Computed values

With DFT (r2SCAN), we obtain for orthorhombic SnAl$_2$O$_4$ (Ama2, no. 40) an atomic volume of 14 Å^3/atom.
With DFT-PBEsol, we obtain for trigonal ZnCd$_2$Se$_3$ (P31m, no. 157) an atomic volume of 26 Å^3/atom.
Calculations on orthorhombic ordered Si$_{0.5}$Ge$_{0.5}$ (Fmmm, no. 69) with DFT (r2SCAN) yield an atomic volume of 23 Å^3/atom.
Measurements on AuKSe5 (Ibam) find a volume of 28.57 Å³/atom (diffraction). With r2SCAN+rVV10, we obtain for orthorhombic AuKSe$_5$ (Ibam, no. 72) an atomic volume of 28 Å^3/atom.
Calculations on rhombohedral Al$_3$CuTi$_2$ (R-3m, no. 166) ((11-20) in-plane biaxial strain of +2.25%) with DFT (LDA) yield an atomic volume of 15 Å^3/atom.
With r2SCAN+rVV10, we obtain for monoclinic ordered Ba$_3$Sb$_{0.5}$P$_{1.5}$ (P2$_1$/m, no. 11) an atomic volume of 40 Å^3/atom.
Calculations on AlTa$_2$C MAX phase (P6$_3$/mmc, no. 194) ((11-20) in-plane biaxial strain of -1%) with PET-MAD-S 1.6 (machine-learned potential) yield an atomic volume of 14 Å^3/atom.
When PuRu2 (Fd-3m) is measured, the volume is 17.38 Å³/atom (diffraction). With MACE-MPA-0 (machine-learned potential), we obtain for PuRu2 (P63/mmc) an atomic volume of 18 Å^3/atom.